{"compound": "Si5Ge4Sn", "space_group": "R3m", "system": "+0.8% biaxial strain in the (0001) plane", "method": "PBE", "calculated VBM–CBM gap [eV]": 0.00}
{"compound": "Sc3BSe6", "space_group": "P6_3/m", "system": "element: B", "method": "a learned potential, harmonic, on a structure that the potential relaxed and DFT didn't", "frequency of the softest zone-centre optic mode with a machine-learning interatomic potential (negative when imaginary) [cm⁻¹]": 48, "highest Γ-point phonon frequency without LO-TO splitting (machine-learning potential) [cm⁻¹]": 738, "lowest cell-doubling zone-boundary phonon frequency (MLIP, imaginary modes shown as negative) [cm⁻¹]": 27, "largest imaginary phonon frequency from a machine-learning potential (given as negative, 0 if none) [cm⁻¹]": 0, "MLIP maximum phonon frequency [cm⁻¹]": 741, "⟨ω_ph⟩ (ML potential) [cm⁻¹]": 206}
{"compound": "ordered Sc0.75In0.25N", "space_group": "C2/m", "system": "-3% biaxial strain parallel to (001)", "method": "PBE", "electron band mass [m0]": 0.41}
{"compound": "Li2AuGe", "space_group": "F-43m", "method": "r2SCAN", "density of states N(E) averaged over approximately E_F ± 0.2 eV [states/eV per atom]": 0.251, "Fermi velocity averaged over the Fermi surface [10⁵ m/s]": 9.978}
{"compound": "Mg3Bi2", "space_group": "C2/m", "method": "PBEsol", "Debye characteristic temperature from elastic data [K]": 179.4, "lab value": "Mg3Bi2 (P-3m1): Debye temperature = 175 K (single crystal, calorimetric, T^3 term of low-temperature heat capacity)"}
{"compound": "Bi4TaO8Cl", "space_group": "P4/mmm", "method": "GW (G0W0@HSE06)", "calculated VBM–CBM gap [eV]": 2.84}
{"compound": "In2GaP2As", "space_group": "I-4m2", "method": "GFN1-xTB (tight binding)", "V/N [Å³/atom]": 25.2}
{"compound": "InTe", "space_group": "Fm-3m", "system": "external pressure of 6 GPa", "method": "PBEsol", "density of states N(E) averaged over approximately E_F ± 0.2 eV [states/eV per atom]": 0.409, "Fermi velocity averaged over the Fermi surface [10⁵ m/s]": 11.20}
{"compound": "Cs3AsO4", "space_group": "I-43m", "method": "r2SCAN", "total magnetic moment per atom [Bohr magnetons per atom]": 0.00}
{"compound": "NiCoSe4", "space_group": "P21/c", "system": "double counting: fixed, kelvin: 600", "method": "PBEsol+DMFT at 600 K with a fixed double counting, paramagnetic", "DMFT spectral gap in the paramagnetic state [eV]": 0.0, "DMFT mass enhancement 1/Z": 1.9, "DMFT Sommerfeld coefficient C_el/T per formula unit [mJ/(mol K²)]": 22.5, "largest PM-state long-lived site magnetic moment along one axis calculated with DMFT [μB]": 0.6, "largest equal-time local moment along one axis in DMFT [μB]": 1.49}
{"compound": "YScIn2N4", "space_group": "R-3m", "method": "r2SCAN", "hole effective mass m_h* harmonically averaged over directions [m0]": 0.625}
{"compound": "ordered InSe0.5S0.5", "space_group": "P3m1", "system": "ultrathin sheet, 2-layer stack", "method": "PET-OMAD-S+D3(BJ) (machine-learned potential)", "cleaving energy [J m⁻²]": 0.53}
{"compound": "SrLaHg2As3", "space_group": "P2_1/m", "method": "r2SCAN+rVV10", "theoretical density [g/cc]": 7.55, "cohesive energy [eV per atom]": 3.28, "density of states at the Fermi level [per eV per atom]": 0.02}
{"compound": "zinc-blende InP", "space_group": "F-43m", "system": "uniaxial [001] strain of +1.5%", "method": "LDA", "V/N [Å³/atom]": 24.7, "lab value": "unstrained InP (F-43m): volume = 25.41 Å³/atom (diffraction)"}
{"compound": "Ag2PdO4", "space_group": "P42/mmc", "system": "no spin", "method": "PBE", "modulus of rigidity (G) [GPa]": 24, "Young's modulus E [GPa]": 69}
{"compound": "cohenite (Fe3C)", "method": "r2SCAN", "V/N [Å³/atom]": 9.7, "lab value": "volume = 9.70 Å³/atom (300 K, diffraction)"}
{"compound": "CaMn3Fe3P4", "space_group": "P-6m2", "method": "PBE", "highest magnetic moment on any atom [μB]": 1.91, "saturation magnetisation μ_0M_s [T]": 0.52, "absolute spin polarisation at the Fermi level [%]": 62, "FM stabilisation energy against the most favourable competing order [meV per magnetic atom]": 47}
{"compound": "ScAgS2", "space_group": "P3m1", "method": "SevenNet-0 (machine-learned potential)", "elastic stiffness c44 [GPa]": 11.23, "Poisson's ratio (Voigt–Reuss–Hill average)": 0.378, "isotropic aggregate V_P [km/s]": 4.436, "isotropic aggregate V_S [km/s]": 1.964, "Debye characteristic temperature from elastic data [K]": 238.9}
{"compound": "MgRh3H4", "space_group": "P4/mmm", "method": "r2SCAN", "net Bader charge of hydrogen [e]": -0.16}
{"compound": "Nb3Ru2Al", "space_group": "P4/mmm", "method": "PBEsol", "ab-plane ρ × λ [10⁻¹⁶ Ω m²]": 8.217, "ρλ along the c-axis [10⁻¹⁶ Ω m²]": 25.42, "Poisson's ratio (Voigt–Reuss–Hill average)": 0.328, "isotropic aggregate V_P [km/s]": 5.741, "isotropic aggregate V_S [km/s]": 2.902, "Debye characteristic temperature from elastic data [K]": 384.8}
{"compound": "Cs2NiO2", "space_group": "I4/mmm", "system": "(001) surface plane, against: water", "method": "HSE06, with the vacuum from r2SCAN", "surface ionization potential from the HSE06 hybrid functional [eV]": 4.22, "depth of the HSE06 conduction band minimum below the vacuum level [eV]": 0.01}
{"compound": "TlBiTe2", "space_group": "R-3m", "method": "r2SCAN+rVV10", "theoretical density [g/cc]": 8.00, "cohesive energy [eV per atom]": 2.82, "lab value": "density = 8.15 g/cm³ (X-ray density)"}
{"compound": "SrGdNiO4", "space_group": "I4mm", "system": "U: 5, valence: 3", "method": "r2SCAN+U, with Gd³⁺ and U = 5 eV", "position of the highest occupied 4f level (r2SCAN+U) [eV]": -6.7, "position of the lowest unoccupied 4f level (r2SCAN+U) [eV]": 5.1}
{"compound": "ordered In2Te2Se0.5S0.5", "space_group": "Pc", "method": "r2SCAN+rVV10", "largest principal effective mass of holes [m0]": 2.29, "splitting between the top two valence bands at the VBM [eV]": 0.06, "minimum energy separation to the next conduction band for states near the CBM [eV]": 0.12, "minimum energy spacing between the highest and second-highest valence bands near the band edge [eV]": 0.02, "energy separation between the CBM and the opposite-spin conduction band edge [eV]": 0.00, "magnitude of the exchange splitting of the valence band edge [eV]": 0.00}
{"compound": "face-centered cubic Li", "system": "+2.4% biaxial strain parallel to (110)", "method": "optB86b-vdW", "remark": "doubtful", "total energy per atom referenced to zero strain [meV/atom]": 1.371}
{"compound": "D023-ZrGa3", "space_group": "I4/mmm", "method": "r2SCAN", "theoretical density [g/cc]": 7.32, "signed distance to the hull of all other phases (positive above) [meV/atom]": -40, "cohesive energy [eV per atom]": 4.07, "density of states at the Fermi level [per eV per atom]": 0.21}
{"compound": "Ir2Sb", "space_group": "Fm-3m", "method": "MACE-MPA-0 (machine-learned potential)", "remark": "without LO-TO splitting", "ω_max(Γ) [cm⁻¹]": 202}
{"compound": "NaMoF6", "space_group": "C2/m", "method": "r2SCAN+U", "remark": "the magnetic order is undecided", "total magnetic moment per atom [Bohr magnetons per atom]": 0.12}
{"compound": "KCaF3 fluoroperovskite", "space_group": "Pm-3m", "method": "PBE", "V/N [Å³/atom]": 18.0}
{"compound": "KCd13", "space_group": "Fm-3c", "system": "In substituting for Cd (12-fold site), 1 in 26", "method": "PET-OMat-S (machine-learned potential)", "energy of substitution [eV]": 0.08}
{"compound": "nickeline (NiAs)", "system": "uniaxial [0001] strain of -1.5%", "method": "PBEsol", "bulk resistivity at room temperature [uOhm cm]": 17.3, "lab value": "unstrained NiAs (P63/mmc): resistivity = 34 μΩ cm (powder, 300 K, four-lead)"}
{"compound": "VCrNiGa", "space_group": "F-43m", "method": "r2SCAN", "bulk elastic modulus [GPa]": 143}